Computed values

When Au9 Mg2 (C2/m) is calculated with r²SCAN, the interband ε2 (3 eV) is 8.4 and the interband ε2 (5 eV) is 4.4. When Ca1 Y1 Zn4 (Immm) is calculated with r²SCAN, the elastic constant (C44) is 38.5 GPa, the elastic constant (C55) is 42.1 GPa and the elastic constant (C66) is 38.1 GPa. When Rh2 V1 W1 (P4/mmm) is calculated with r²SCAN, the interband ε2 (3 eV) is 23 and the interband ε2 (5 eV) is 11. When Ba2 Rh1 Ru1 Sn2 (P-4m2) is calculated with HSE, the volume is 29.0 Å³/atom. When Gd3 O6 Sc1 (R-3) is calculated with r2SCAN shifted to the HSE06 gap, the refractive index at long wavelengths is 1.96, the electronic permittivity is 3.84, the refractive index at 589 nm is 1.99, the birefringence at long wavelengths is 0.011, the birefringence at 589 nm is 0.011 and the Abbe number is 43. When the V_Zr defect in m-zirconia is calculated with PBE0 (remark: the host may rearrange around v_Zr(0); the host may rearrange around v_Zr(-1); v_Zr can rearrange into a lower defect), the transition level above valence band (0/-1) is 2.34 eV. When SmAuSb2 (P4/nmm) is calculated with r²SCAN, the superconducting temperature at other mu star without 4f moments (0.10) is 1.2 K and the superconducting temperature at other mu star without 4f moments (0.16) is 0.35 K. When Fe2 K3 Na1 O8 (P-3m1) is calculated with r2SCAN+U, the nearest neighbours (Fe–O) is 1.61 Å, the nearest neighbours (Na–O) is 2.33 Å and the nearest neighbours (K–O) is 2.60 Å. We ran r2SCAN+D3(BJ) on C28H16N2 (C2/c) and found that its calculated smallest direct gap is 1.690 eV. When ScMgPdSn (F-43m) is calculated with r²SCAN, the absorption of a small sphere in water (400 to 700 nm) is 17 μm²/μm³ and the absorption of a small sphere in water (700 to 1350 nm) is 6.6 μm²/μm³. We ran RPBE on type-I clathrate Ba4Cu3Ge20 and found that its energy of formation is -0.26 eV/atom. When O6 Y3 Zr1 (R-3) is calculated with r²SCAN (remark: has imaginary modes), the electronic permittivity is 6.61, the refractive index is 2.57, the birefringence is 0.896, the reflectance below the gap is 0.194, the electronic polarisability is 22.5 Å³ per formula unit and the highest polar longitudinal frequency is 608 cm-1. When Al1 Ga1 O6 Te1 (P4_2nm) is calculated with r²SCAN, the field gradient Vzz (Ga) is -1.79 ×10²¹ V/m², the field gradient's asymmetry (Ga) is 0.99, the quadrupole coupling size (Ga) is 7.39 MHz, the highest NQR line (Ga) is 4.26 MHz, the field gradient Vzz (Al) is -0.69 ×10²¹ V/m² and the field gradient's asymmetry (Al) is 0.01. We ran r2SCAN+U on Mn1 O4 Zr1 (P2/c) and found that its distance to the next valence band of its spin is 0.04 eV. We ran r²SCAN on Fe1 Pt8 (I4/mmm) and found that its density is 19.86 g/cm³, its energy above competing phases is -17 meV/atom, its cohesive energy is 5.74 eV/atom and its states at Fermi level is 0.84 per eV per atom. We ran GGA-PBEsol on tetragonal lanthanum vanadate (P = 1.5 GPa) and found that its volume is 14.7 Å³/atom. In experiments on LaVO4 (P21/c) at ambient pressure, the volume is 13.90 Å³/atom (293 K, diffraction).